Calculated properties

[r2SCAN] orthorhombic CaScNi2Ga (space group Imm2): formation energy = -0.4 eV per atom
[PET-OMAD-S (machine-learned potential)] Au2InSn2Sb (space group P-4m2): formation energy = -0.1 eV per atom
[HSE06] zincospiroffite (Zn2Te3O8): formation energy = -1.2 eV per atom [experimental value: formation enthalpy -1722 kJ/mol (powder, 298.15 K, acid-solution calorimetry in 5 N HCl)]
[r2SCAN] 10H-silicon carbide (space group P3m1): formation energy = -0.3 eV per atom [experimental value: SiC (3C, F-43m): formation enthalpy -62.7 kJ/mol (298 K)]
[r2SCAN] tetragonal TiFe3Ni12 (space group P4/mmm): formation energy = -0.2 eV per atom
[LDA] NiCu6Al7 (space group P2/m) (remark: doubtful: it includes the strain energy of another functional's geometry): formation energy = -0.3 eV per atom
[rVV10] cubic bismuth germanate (Bi4Ge3O12) (space group I-43d): formation energy = -1.6 eV per atom
[SevenNet-0+D3(BJ) (machine-learned potential)] monoclinic ZnCdVN3 (space group Cm): formation energy = -0.3 eV per atom
[r2SCAN] YRhGa (space group Pnma): formation energy = -0.9 eV per atom
[r2SCAN+rVV10] PdSiSe (space group Pca21): formation energy = -0.5 eV per atom
[r2SCAN+rVV10] monoclinic PdCrSe3 (space group P2_1/m): formation energy = -0.5 eV per atom
[r2SCAN] tetragonal Ca2RuGaN (space group P4/mmm): formation energy = -0.6 eV per atom
[r2SCAN] orthorhombic Ti5Pd4Zn (space group Pmmm): formation energy = -0.5 eV per atom
[optB88-vdW] L12 trinickel aluminide: formation energy = -0.4 eV per atom [experimental value: formation enthalpy -0.3967 eV/atom]
[r2SCAN-L] orthorhombic Cu2AlB2 (space group Cmmm) (remark: doubtful: it includes the strain energy of another functional's geometry): formation energy = 0.2 eV per atom
[r2SCAN+U+rVV10] monoclinic K2AgMnCl6 (space group C2/m): formation energy = -1.6 eV per atom